compound & space group & system & method & remark & result & observed \\
\hline
lithium promethium cobalt hydride Li$_2$PmCoH$_8$ & #164 & - & r2SCAN meta-GGA & - & mean electron effective mass 0.66 m_e & - \\
tantalum niobium gold carbide TaNbAuC & #160 & - & r2SCAN meta-GGA & - & absorption of a small sphere in water (400 to 700 nm) 13 μm²/μm³; absorption of a small sphere in water (700 to 1350 nm) 4.7 μm²/μm³ & - \\
intermetallic Ca$_3$Zn$_7$Ga$_4$ & #12 & - & r2SCAN meta-GGA & - & width of hyperbolic range 0.00 eV; mean interband ε2 from 800 to 2500 nm 43 & - \\
scheelite-type calcium molybdate & - & - & G₀W₀@r²SCAN & - & computed band gap by G0W0 5.72 eV & band gap = 4.76 eV (single crystal, optical absorption edge) \\
sulvanite copper niobium sulfide & #215 & - & revTPSS & - & volume 20.5 Å³/atom & volume = 20.80 Å³/atom (294 K, diffraction) \\
yttrium scandium zirconium phosphide YScZr$_2$P$_4$ & #10 & - & r2SCAN meta-GGA & - & plasma frequency 4.98 eV; rms Fermi velocity 6.87 ×10⁵ m/s; resistivity times mean free path 14.4 ×10⁻¹⁶ Ω m²; lowest plasma frequency 4.73 eV; highest plasma frequency 5.15 eV; resistivity times mean free path along best axis 13.6 ×10⁻¹⁶ Ω m² & - \\
yttrium iron ruthenium oxide Y$_2$FeRuO$_7$ & #74 & - & r²SCAN+U & - & log moment slope with log volume 0.30; hydrostatic bulk modulus 190 GPa & - \\
LaMgBi2 & P4/nmm & - & GGA-PBEsol & - & bulk modulus 50 GPa & - \\
lanthanum gold silicide La$_2$Au$_3$Si & #69 & - & r2SCAN meta-GGA & - & interband ε2 (0.5 eV) 59; interband ε2 (0.75 eV) 43; interband ε2 (1 eV) 42; interband ε2 (1.25 eV) 26; interband ε2 (1.5 eV) 21; interband ε2 (2 eV) 13 & - \\
monoclinic V$_2$O$_5$(001) on a tetragonal TbPO$_4$(100) substrate & - & - & r²SCAN+rVV10 & - & work of separation 0.54 J/m²; shortest distance across 2.51 Å; interface dipole -0.49 eV & - \\
ordered Sr$_{0.5}$Ca$_{0.5}$Mn$_2$Ge$_2$ & #65 & - & HSE06 hybrid DFT & - & formation energy -0.41 eV/atom & - \\
intermetallic HfFe$_2$Pd$_8$ & #12 & - & r²SCAN + SOC & - & magnetic anisotropy constant 0.38 MJ/m³; magnetic anisotropy energy 0.20 meV per magnetic atom; magnetic anisotropy field 1.8 T; magnetic hardness parameter 1.30; bound on the energy product 57 kJ/m³; spin magnetisation 0.53 T & - \\
Li4Cl3Br & Pm-3m & - & r2SCAN meta-GGA & - & lowest optical phonon at the zone centre (negative if imaginary) 100.1 cm⁻¹ & - \\
intermetallic Fe$_2$Pd$_3$Pt$_3$ & #47 & - & r2SCAN meta-GGA & - & states at Fermi level with spin-orbit coupling 0.67 per eV per atom & - \\
chromium phosphate (CrPO$_4$) & #62 & - & r²SCAN+U & - & energy above hull 28 meV/atom; density 3.80 g/cm³ & - \\
a-Si-Zn-Y-Na-O (cation ratio Si:Zn:Y:Na = 59:23:11:7) & - & - & r²SCAN+rVV10 & a learned potential made the glass & harmonic heat capacity (100 K) 0.262 J/(g K); harmonic heat capacity (150 K) 0.386 J/(g K); harmonic heat capacity (200 K) 0.483 J/(g K); harmonic heat capacity (250 K) 0.562 J/(g K); harmonic heat capacity (300 K) 0.625 J/(g K); harmonic heat capacity (400 K) 0.719 J/(g K) & - \\
rhombohedral AgF6Pu & R-3, #148 & - & r2SCAN meta-GGA & - & computed least direct gap 0.58 eV; computed band gap with spin-orbit coupling 0.62 eV & - \\
Ca$_2$OCl$_2$ & #72 & - & r2SCAN meta-GGA & - & volume 21.4 Å³/atom & - \\
ordered MgS$_{0.25}$Se$_{0.5}$Te$_{0.25}$ & #42 & - & GGA-PBEsol & - & onset of strong absorption (10 per μm) 3.638 eV; reflectance at 589 nm 18.46 %; refractive index at 589 nm 2.507; extinction coefficient at 589 nm 0.000; refractive index at 193 nm 2.067; extinction coefficient at 193 nm 1.824 & - \\
silver cadmium aluminum telluride AgCd$_2$AlTe$_4$ & #121 & - & a model fitted to full electron-phonon transport (PBEsol, on bands fitted to HSE06's) & - & best power factor with electrons, as a mean over directions, by a model fitted to full matrix elements 8.7 μW/(cm K²) & - \\
rubidium calcium ruthenium chloride RbCaRuCl$_6$ & #149 & - & HSE06 hybrid DFT & - & sizes of the largest moments within atomic spheres (Ru) 0.77 μB & - \\
intermetallic WRuNi$_2$ & #139 & - & PET-OMat-S (machine-learned potential) & - & lowest optical phonon at the zone centre (negative if imaginary) 121.7 cm⁻¹ & - \\
rock-salt ScSe & Fm-3m & -0.75% biaxial strain in the (110) plane & r²SCAN-L & - & density of states within about 0.2 eV of the Fermi level 0.636 states/eV per atom; mean Fermi velocity 6.244 10⁵ m/s; energy relative to the unstrained cell 1.298 meV/atom; mean in-plane stress, positive in tension -1.221 GPa & - \\
Mg6CoIn2 & P-62m & - & r2SCAN meta-GGA & - & field gradient Vzz (Co) 5.53 ×10²¹ V/m²; field gradient's asymmetry (Co) 0.09; quadrupole coupling size (Co) 56.2 MHz; highest NQR line (Co) 12.0 MHz; field gradient Vzz (In) 11.0 ×10²¹ V/m²; field gradient's asymmetry (In) 0.02 & - \\
Sr2Pd3CuGe4 & P-4m2 & - & r2SCAN meta-GGA & - & electron phonon coupling lambda 0.68; three lowest branches share of lambda 33 %; superconducting temperature 2.4 K; superconducting temperature anisotropic 2.5 K; superconducting temperature by McMillan's formula 2.8 K; superconducting temperature by Allen and Dynes formula 2.8 K & - \\
La$_6$AsTe$_3$S$_2$ & #12 & - & r²SCAN+rVV10 & metallic, and in good metals electrons carry most of the heat & bulk over shear modulus 1.86; longitudinal sound speed 4.34 km/s; transverse sound speed 2.43 km/s; mean sound speed 2.71 km/s; Debye temperature 259 K; minimum lattice thermal conductivity 0.53 W/(m K) & - \\
a-Si-K-B-O (cation ratio Si:K:B = 50:29:21) & - & - & r²SCAN+rVV10 & a learned potential made the glass & mean Born charge (B) 1.96 e; mean Born charge (K) 1.17 e; mean Born charge (O) -1.55 e; mean Born charge (Si) 3.04 e & - \\
ruthenium tin phosphide Ru$_6$Sn$_5$P & #71 & - & GGA-PBEsol & - & density of states within about 0.4 eV of the Fermi level 0.607 states/eV per atom; shear modulus (Hill average) 57.99 GPa; Young's modulus (Hill average) 158.7 GPa; Poisson's ratio (Hill average) 0.368; longitudinal speed of sound in a polycrystal 5.070 km/s; transverse speed of sound in a polycrystal 2.314 km/s & - \\
InCa$_2$SbO$_6$ & #14 & positive charge carriers (holes) & r²SCAN + SOC & The holes are so heavy that they may hop rather than move in bands, which the calculation assumes & highest power factor over relaxation time (300 K) 10 ×10¹⁰ W/(m K² s); highest power factor over relaxation time (600 K) 12 ×10¹⁰ W/(m K² s); highest power factor over relaxation time (900 K) 12 ×10¹⁰ W/(m K² s) & - \\
VTi$_2$Si$_2$Ge & #65 & - & PET-MAD-S 1.6 (machine-learned potential) & - & volume 14.4 Å³/atom & - \\
Sr2Pd4Ga3Sb & P-4m2 & - & r2SCAN meta-GGA & - & interband ε2 (0.5 eV) 79; interband ε2 (0.75 eV) 52; interband ε2 (1 eV) 36; interband ε2 (1.25 eV) 29; interband ε2 (1.5 eV) 28; interband ε2 (2 eV) 11 & - \\
strontium iridium oxide Sr$_3$IrO$_6$ & #148 & - & r²SCAN shifted to the HSE06 gap & - & computed onset above band gap 0.11 eV; onset of direct absorption at 10 per μm 2.42 eV; direct absorption at 589 nm 0.00 per μm; efficiency of an ideal solar cell 0.5 μm thick by direct absorption 15.7 % & - \\